YScO3 (Cm) by DFT (r2SCAN) => static permittivity 34.7; vs expt.: YScO3 (amorphous): static permittivity 17 (film)
In9Rh2 (P2_1/c) by r²SCAN, for the best-conducting or the mean polarisation (remark: above a zero of ε1 at 0.69 eV that is too damped to count) => energy of the lowest plasmon for the best-conducting or the mean polarisation 12.12 eV
AlSr3O4F (I4/mcm) by an estimate of Eu²⁺'s light (r²SCAN+U ΔSCF and a learned potential's force constants) => estimated Stokes shift of Eu²⁺ 0.16 eV, estimated width of Eu²⁺'s emission band at 300 K 165 meV
BeZnSn2As4 (I-4) by DFT (r2SCAN) => strongest Raman line above 50 cm⁻¹ 181 cm⁻¹, scattering efficiency of the strongest Raman line above 50 cm⁻¹ 12220.7 10⁻⁹ per cm and steradian, scattering efficiency of all the Raman lines above 50 cm⁻¹, longitudinal ones aside 56814.5 10⁻⁹ per cm and steradian, share of the strongest Raman line in the area of all above 50 cm⁻¹, longitudinal ones aside 22 %, highest vibration at Γ, without the longitudinal shift 495 cm⁻¹
manganese dioxide (Pa-3) by DFT (r2SCAN) => net moment 0.00 μB/atom
silver indium telluride (11-20) surface (R3m), t_film = 4.7 Å by DFT-PBEsol (remark: doubtful: it includes the strain energy of another functional's geometry) => surface energy 0.23 J/m2
NiY3La6 (Cmcm) by DFT-PBE => energy of formation -0.07 eV/atom
ordered TlI0.5Br0.5 (P4/mmm) by r²SCAN+rVV10 => volume 33.6 Å³/atom
Ta2MgS6 (C2/m) by DFT (r2SCAN) => theoretical band gap 0.12 eV
A15 AuTa3 by DFT-PBEsol (remark: without LO-TO splitting) => top optical phonon 207 cm-1
CrCoF6 (P2_1/c) by r²SCAN+U => density 3.97 g/cm³, energy above competing phases -1 meV/atom
brannerite-type magnesium metavanadate by DFT (r2SCAN) => density 3.66 g/cm³, cohesive energy 5.77 eV/atom
Tl3SbS3 (R3m) by r²SCAN+rVV10 => energy above competing phases -8 meV/atom
palladium, +2.25% biaxial strain parallel to (001) by DFT-PBEsol => resistivity from phonons at 300 K (in the basal plane) 8.327 μΩ cm, resistivity from phonons at 300 K (along c) 8.945 μΩ cm, electron-phonon coupling constant λ 0.371, electrons' mean free path at 300 K 7.228 nm; vs expt.: unstrained Pd (Fm-3m): resistivity 11 μΩ cm (293 K), resistivity 10.8 μΩ cm (293 K)
CoTeBr (P3m1) by DFT-PBE => net moment 0.00 μB/atom
Zr4HCl4 (R3m) by r²SCAN+rVV10 => density 4.64 g/cm³, energy above competing phases 36 meV/atom, cohesive energy 4.95 eV/atom, states at Fermi level 0.33 per eV per atom
delafossite CuGaO2 (R-3m), +2.4% uniaxial strain along [0001] by DFT-PBEsol => lowest optical phonon at the zone centre (negative if imaginary) 126.8 cm⁻¹, mean lattice thermal conductivity at 300 K 25.95 W/(m K), mean lattice thermal conductivity at 300 K with a single isotope of each element 26.46 W/(m K)
Pt3Au2 (P-3m1) by DFT (r2SCAN) => volume 16.1 Å³/atom
ordered Nb0.5Ta0.5 (Pm-3m), lattice parameters set to NbW values by DFT (r2SCAN) => phonon-limited resistivity at 300 K 12.7 μΩ cm; vs expt.: unstrained Nb0.5Ta0.5 (alloy, Im-3m): resistivity 16.66 μΩ cm (300 K, drawn wire)
SnBa2BrF5 (P4mm) by the Bethe-Salpeter equation (on r²SCAN's bands) => binding energy of the lowest singlet exciton by the Bethe-Salpeter equation 1.336 eV, height of the first bright exciton above the lowest singlet 0.000 meV, total oscillator strength of the first bright exciton 7.87 per nm³, best-polarised oscillator strength of the first bright exciton 11.8 per nm³, height of the lowest singlet exciton above the lowest triplet 995.0 meV
NbYbN2 (R-3m) by the Hubbard-I limit (on PBEsol, with multiplets scaled to measurement) => f ion's valence in the Hubbard-I limit 3, energy to bring an electron from the filled bands into the f shell, in the Hubbard-I limit 1.0 eV
Pd2Co5 (R-3m) by PW91 => density of states within about 0.4 eV of the Fermi level 1.140 states/eV per atom, spin polarisation near the Fermi level -65.12 %, largest spin moment on one atom 1.780 μB
NbTa2B6 (R-3m) by PET-OMAD-S (machine-learned potential) => transverse speed of sound in a polycrystal 4.196 km/s, elastic Debye temperature 662.6 K
TiSiO4 (P6422) by DFT-PBE => density 2.27 g/cm³, energy above competing phases 30 meV/atom, cohesive energy 6.61 eV/atom